Calculations on Ni3Se4 (R-3m) with r²SCAN+rVV10 yield an ε′(633 nm) of -14 and an ε2 at 633 nm of 18.

With PET-OMAD-S+D3(BJ) (machine-learned potential), we obtain for GeHfO4 (P21/c) a V/N of 11 Å³/atom. Experiment gives GeHfO4 (I41/a) a volume of 10.34 Å³/atom (diffraction).

Calculations on a Ni_i-Sb_Si pair in diamond cubic silicon with r2SCAN yield a pair binding energy (> 0 is attractive) for Sb_Si^{+} + Ni_i^{0} ⇌ (Sb_Si–Ni_i)^{+} of -0.15 eV.

Calculations on the 121Sb Mössbauer spectrum of Y6SbO12 (R-3) with r2SCAN yield a Sb isomer shift relative to InSb of 7.95 mm/s, a Sb quadrupole coupling constant of -2.78 mm/s, a principal EFG component Vzz at the Sb site of 6.34 ×10²¹ V/m² and an EFG asymmetry parameter η at the Sb site of 0.00.

Calculations on Ce2YN3 (cerium yttrium nitride) (Immm) with r2SCAN yield an ε′(633 nm) of 8.6 and an ε2 at 633 nm of 4.9.

With r2SCAN, we obtain for the Ba-Cu-Zn compound Ba2Cu15Zn2 (R-3m) an average net Bader charge per Ba atom of 1.17 e, an average net Bader charge per Cu atom of -0.18 e and an average net Bader charge per Zn atom of 0.17 e.

Calculations on the (010) surface of Mo-Al compound Mo5Al22 (Fdd2) (Al termination above Al, Al and Mo and, on the other side, Al termination above Al and Mo) with r2SCAN yield an averaged surface energy E_surf of 1.51 J/m^2 and an average of the principal surface stresses (mean of both faces, tension positive) of 0.7 N/m.

Calculations on MgZnO2 (P3m1) (2 + 2 superlattice) with r2SCAN yield a compression modulus of 137 GPa.

Calculations on NaAgPbCd3O6 (P3112) (temperature: 300) with Boltzmann equation in PET-MAD, on a structure that the potential relaxed and DFT didn't yield a wave-like tunneling fraction of κL at 300 K from the Boltzmann transport equation with a machine learning potential of 28.80 %, a four-phonon scattering fraction for heat-carrying phonons at 300 K (BTE, MLIP) of 13.0 %, a phonon mean-free-path at a normalised accumulated thermal conductivity of 0.5 at 300 K (Peierls–Boltzmann equation, ML interatomic potential) of 18.5 nm, an a-axis lattice thermal conductivity at 300 K (BTE, machine-learned potential) of 2.34 W/(m K), a κ_lat along the b axis at 300 K from the phonon Boltzmann equation with a machine-learned potential of 2.34 W/(m K) and a c-axis κ_lat at 300 K from Boltzmann transport with a machine-learned force field of 2.09 W/(m K).

With r2SCAN, we obtain for Ba5Ir2O10 (barium iridium oxide) (C2221) a magnetic polarization J of 0.00 T and an energetic preference for ferromagnetism over the lowest-lying alternative ordering of -20 meV per magnetic atom.

Calculations on Ca4AsNSe (I4mm) with r2SCAN yield a principal EFG component Vzz at the As site of -4.65 ×10²¹ V/m², an EFG asymmetry parameter η at the As site of 0.00, a magnitude of CQ(As) of 34.9 MHz, a frequency of the uppermost As NQR line of 17.5 MHz, a principal EFG component Vzz at the N site of 2.03 ×10²¹ V/m² and an EFG asymmetry parameter η at the N site of 0.00.

With HSE06 + spin-orbit coupling, we obtain for holes in Ca2N2F (C2/c) a maximum power factor per unit relaxation time (PF/τ) at 300 K of 0.0016 ×10¹⁰ W/(m K² s), a maximum power factor per unit relaxation time (PF/τ) at 600 K of 0.012 ×10¹⁰ W/(m K² s) and a maximum power factor per unit relaxation time (PF/τ) at 900 K of 0.054 ×10¹⁰ W/(m K² s).

Calculations on the (0001) surface of Zr6ON (R-3) (a half layer of O termination above 3 Zr) with r2SCAN yield an E_surf of 1.9 J/m^2.

Calculations on Pm-3m NdCd(100) on R-3c MgCO3(10-14) with r²SCAN+rVV10 yield a shortest distance across the interface of 2.43 angstrom and a dipole potential step across the interface of 0.20 eV.

With r2SCAN, we obtain for MgLa2TlN (magnesium lanthanum thallium nitride) (P4/mmm) a lattice constant a of 5.162 angstrom, a c-axis length of 4.501 angstrom, a D_calc of 7.205 g/cm³, an average nearest-neighbour interatomic distance of 2.618 angstrom and a mean interatomic distance between thallium and its 12 nearest neighbouring atoms of 3.500 angstrom.

Calculations on Rb2AsF5 (Cmcm) with r2SCAN yield a theoretical smallest valence-to-conduction band separation at the same k-point of 5.78 eV.

With r²SCAN+rVV10 shifted to the HSE06 gap, we obtain for RbGa3S5 (rubidium gallium sulfide) (P21/c) a n(589 nm) at 24° from c of 2.22, a refractive index along the b axis at 589 nm of 2.23 and a refractive index at 589 nm in a direction 36° from the a axis of 2.26.

With GFN1-xTB (tight binding), we obtain for In2AlP2As (I-4m2) (-1.6% biaxial strain in the (001) plane) a lowest optical phonon frequency at Γ (imaginary shown as negative) of 28.92 cm^-1.

With r2SCAN, we obtain for Tm in contact with InAlAs2(110) an interfacial energy per unit area (γ_int) of -2.91 J/m^2.

With r²SCAN, with HSE06's ε∞, we obtain for Ag5(HF2)2F8 (C2/m) a static dielectric constant of 8.

Calculations on the (10-10) surface of V-W compound V2W (P-3m1) (11.0-Å-thick slab) with HSE06 (remark: doubtful: it includes the strain energy of another functional's geometry) yield an E_surf of 3.1 J/m^2.

Calculations on the Ca-Ag-Ga-Al compound Ca2AgGa3Al4 (P-4m2) with r2SCAN yield a G-modulus of 37.0 GPa, a modulus of elasticity of 93.8 GPa, a Poisson's ratio of 0.27, a D_calc of 4.20 g/cm³, a bulk modulus (K) of 66.6 GPa and a Ranganathan–Ostoja-Starzewski anisotropy index of 0.38.

With r2SCAN, we obtain for SrAg2As2 (P4/nmm) an unscreened Drude ħω_p of 4.00 eV, a minimum unscreened plasma energy over polarizations of 1.86 eV, a lowest plasmon excitation energy of 12.93 eV, a solar absorptance of an opaque sample of 51 %, a visible light transmittance of a 10 nm film of 43 % and a spectral width of the indefinite-permittivity range of 0.89 eV.

With Meep, on r²SCAN, we obtain for Ca2BiO4 (calcium bismuth oxide) (Pbam) a WGP extinction ratio at 248 nm of 13.6 dB and a transmission of the wire grid at 248 nm of 62 %.

With r2SCAN, we obtain for GdFe2Ge2 (gadolinium iron germanide) (I4/mmm) a net magnetic moment μ of 2.5 Bohr magnetons per atom.

Calculations on Pb2Cd2SSe3 (Pm) with HSE06 yield a shortest Se–neighbor distance in the first coordination shell of 2.823 angstrom and a maximum distance from Se to its first-shell neighbors of 3.067 angstrom.

Calculations on a crystalline Mg gate electrode on amorphous ZrO2 with r2SCAN (remark: a learned potential made the glass; this method failed its lab check) yield a Φm,eff of 3.400 eV.

Calculations on K2NaLiSe2 (potassium sodium lithium selenide) (Ibam) with r²SCAN+rVV10 yield an effective mass of electrons of 0.29 m_e.

With r2SCAN, we obtain for V2CrSi (P42/mmc) a V/N of 12 Å³/atom.

Calculations on La2Mg3Zn (R-3m) with r2SCAN yield a formation energy from the elements of -0.2 eV/atom.

With GW (G0W0 from r²SCAN), we obtain for bismuth platinate pyrochlore a theoretical smallest valence-to-conduction band separation at the same k-point of 2.11 eV, a Z(VBM) of 0.75, a quasiparticle weight at the conduction band minimum of 0.76, a theoretical band-gap energy (incl. SOC) of 1.69 eV and a theoretical minimum direct band gap with spin-orbit coupling of 1.81 eV.

With r2SCAN, we obtain for the Co-In compound CoIn (P6/mmm) an elastic constant C11 of 183 GPa, an elastic constant C12 of 104 GPa, an elastic constant C13 of 36.4 GPa, an elastic constant C33 of 197 GPa and an elastic constant C44 of 39.5 GPa.